Computed values

Formula	Symmetry	Case	Functional	Remark	Result
Cs₃Na₂CuAs₂	No. 194	-	hybrid DFT (HSE06)	-	calculated smallest direct band-gap energy E_g,dir 1.02 eV; calculated band-gap energy (incl. SOC) 0.94 eV
MnPd₄Au	No. 12	-	DFT (r2SCAN)	-	elastic constant C11 252 GPa; elastic constant C12 134 GPa; elastic constant C13 110 GPa; elastic constant C22 252 GPa; elastic constant C23 110 GPa; elastic constant C33 270 GPa
Pa₆NpN₁₂	No. 148	-	DFT (r2SCAN)	-	conduction-band density-of-states effective mass 20 m₀; N_c at 300 K 2.3e+21 per cm³; CB1–CB2 separation within the CBM spin channel 0.00 eV; hole DOS effective mass 25 m₀; valence band effective density of states N_v at 300 K 3.1e+21 per cm³; VB1–VB2 splitting in the spin channel of the VBM 0.32 eV
Ba₂CuO₃	No. 71	+1.5% biaxial strain in the (001) plane	DFT (r2SCAN)	-	min. optical phonon freq. at Γ (imag. as negative) 86.68 cm^-1
amorphous As25Se70S5	-	-	r²SCAN+rVV10	a learned potential made the glass	mass density 4.233 g/cm³; elastic modulus (E) 13.266 GPa; mean coordination number (MCN) 2.257; average distance between bonded atoms 2.389 Å; formation energy relative to the pure elements 0.011 eV/atom
ordered Sr₀.₂₅Ca₀.₇₅Se₂	No. 3	-	DFT (PBEsol)	-	average volume per atom 25.6 Å³/atom
LaSc₃S₆	No. 11	-	hybrid DFT (HSE06)	with a line 86% as strong at 253 cm⁻¹	ν (strongest IR line, HSE06) 264 cm^-1
Pb₃Se₂Cl₂	No. 12	-	r²SCAN+rVV10	-	first-neighbor distance r(Pb–Se) 2.86 Å; first-neighbor distance r(Pb–Cl) 2.88 Å
Rb₂KAs₂	No. 15	-	r²SCAN+rVV10	-	enthalpy of formation -0.48 eV/atom
YPtSb(100)/AgBr(100) junction	-	-	r²SCAN+rVV10 with HSE06 band edges	-	valence band step from AgBr to YPtSb 1.78 eV; conduction band step from AgBr to YPtSb 0.474 eV
MgY₂O₄	No. 63	-	MACE-MPA-0 (machine-learned potential)	-	min. optical phonon freq. at Γ (imag. as negative) -92.40 cm^-1
monoclinic ZrO₂	No. 14	Sc-Y pair (Sc_Zr–Y_Zr)	hybrid DFT (HSE06)	the host may rearrange around Sc_Zr–Y_Zr(0); shallow levels aren't counted	most positive stable charge state 0 e
hexagonal Ga2S3	P61	Ga vacancy, site 6a at 0.01 0.33 0, in the growth that favours it most	r²SCAN with HSE06 band edges	further charges may be stable	formation energy (E_F = E_g/2) 1.44 eV
Ca4TaN4	P-1	-	DFT (r2SCAN)	-	EFG V_zz (Ta) -22.5 ×10²¹ V/m²; asymmetry parameter of the electric field gradient at Ta 0.11; magnitude of the Ta quadrupole coupling constant 1724 MHz; max. NQR freq. (Ta) 369 MHz
SrSn₄Se₆	No. 1	-	r²SCAN+rVV10	-	energy offset between the first and second valence bands 0.25 eV
Sr₄CrTaO₈	No. 65	at 600 K	r²SCAN+U	-	upper cut-off frequency enclosing 50% of the integrated spectral thermal conductivity κ(ω) for 100 nm grains 103 cm^-1; upper cut-off frequency enclosing 90% of the integrated spectral thermal conductivity κ(ω) for 100 nm grains 430 cm^-1
calcium ferrite-type MgAl2O4	Pnma	-	a hybrid's calculation of manganese's light (HSE06 ΔSCF on r²SCAN+U's structure, scaled to measurement)	-	photon energy of Mn(II) emission 2.02 eV
Cr₄OF₁₁	No. 1	-	r²SCAN+U	-	average Bader charge of Cr 2.12 e; average Bader charge of O -0.80 e; average Bader charge of F -0.70 e
Lu₃B₅O₁₂	No. 53	O self-interstitial (Oᵢ), in the growth that favours it most	r²SCAN with HSE06 band edges	-	ΔE_f(q = +2) with the Fermi energy at the VBM 1.69 eV; ΔE_f(q = +1) with the Fermi energy at the VBM 2.33 eV; ΔE_f(q = 0) with the Fermi energy at the VBM 3.44 eV; ΔE_f(q = -1) with the Fermi energy at the VBM 6.89 eV; ΔE_f(q = -2) with the Fermi energy at the VBM 10.94 eV
BaUSi₂O₈	No. 63	holes in the valence band	r²SCAN+SOC	The holes are so heavy that they may hop rather than move in bands, which the calculation assumes	S at carrier concentration 1e+18 cm⁻³ and T = 300 K 746 μV/K; S at carrier concentration 1e+19 cm⁻³ and T = 300 K 548 μV/K; S at carrier concentration 1e+20 cm⁻³ and T = 300 K 350 μV/K; S at carrier concentration 1e+21 cm⁻³ and T = 300 K 154 μV/K
CaCuGe₂O₆	No. 15	-	r²SCAN+U	-	calculated Kane energy E_P of the lowest direct interband transition 0.01 eV; calculated energy of the absorption threshold above the fundamental gap 0.22 eV; birefringence (λ = 589 nm) 0.097; index of refraction at 589 nm 2.02
Sr₈Mn₂PtN₈	No. 12	-	hybrid DFT (HSE06)	-	calculated E_g 0.00 eV
CaNi₆Sn₆	No. 71	-	DFT (r2SCAN)	-	first-neighbor distance r(Ni–Sn) 2.63 Å; first-neighbor distance r(Ca–Sn) 2.89 Å
Rb3PdO2	P41212	-	DFT (r2SCAN)	-	enthalpy of formation -0.99 eV/atom
Zr₄CN	No. 119	-	DFT (PBEsol)	-	min. optical phonon freq. at Γ (imag. as negative) 163.9 cm^-1; phonon contribution to the basal-plane electrical resistivity at 300 K 26.44 uOhm cm; c-axis resistivity due to electron-phonon scattering at 300 K 27.10 uOhm cm; λ 0.320; mean free path of electrons at 300 K 5.721 nm
Hg₂NiF₈	No. 12	-	r²SCAN+U+rVV10 shifted to the HSE06 gap	-	calculated absorption onset energy minus bandgap 0.14 eV; E_onset (direct absorption, α = 10/μm) 2.95 eV; direct optical absorption coefficient α at λ = 589 nm 0.00 per μm; ideal PCE at 0.5 μm absorber thickness (direct transitions only) 11.5 %
C₈H₁₈N₁₀S₂	No. 2	-	r²SCAN+rVV10	-	conduction-band density-of-states effective mass 6.3 m₀; N_c at 300 K 4e+20 per cm³; energy distance from the lowest conduction band to the next 2.22 eV; hole effective mass 19 m₀; hole DOS effective mass 12 m₀; valence band effective density of states N_v at 300 K 9.9e+20 per cm³
SbAs₃Se₆	No. 11	Er at the Sb position (Er_Sb)	r²SCAN+rVV10 with HSE06 band edges	4f levels left out	(+2/0) defect level above the top of the valence band 0.11 eV; (+2/0) defect level below the bottom of the conduction band 0.83 eV
CuHg₂BS₄	No. 82	-	r²SCAN+SOC	The undoped crystal's own electrons and holes change the coefficient by 10 μV/K or more up to 10¹⁹ per cm³ at 600 K and up to 10²⁰ at 900 K, and the second set's often at heavier doping and lower temperature too. Those values, of which some even have their sign reversed, hang on the gap, and on giving electrons and holes the same relaxation time. r2SCAN usually makes a gap too narrow. HSE06 gives these bands a gap of 1.27 eV	intrinsic carrier density at 300 K 1.4e+15 per cm³; intrinsic carrier density at 600 K 3.8e+17 per cm³; intrinsic carrier density at 900 K 3.8e+18 per cm³
MnSnSb₂O₈	No. 65	(001) surface plane, outermost layer half a plane of MnO₂, subsurface SbO₂	DFT (r2SCAN)	-	outward relaxation of surface Mn atoms relative to the slab center 0.03 Å; outward relaxation of surface O atoms relative to the slab center 0.05 Å
CaHe₂HfF₆	No. 225	-	DFT (PBEsol)	-	static dielectric constant 5.7
alpha-BiB₃O₆	No. 5	holes in the valence band	r²SCAN+SOC	-	S at carrier concentration 1e+18 cm⁻³ and T = 900 K 770 μV/K; S at carrier concentration 1e+19 cm⁻³ and T = 900 K 572 μV/K; S at carrier concentration 1e+20 cm⁻³ and T = 900 K 375 μV/K; S at carrier concentration 1e+21 cm⁻³ and T = 900 K 184 μV/K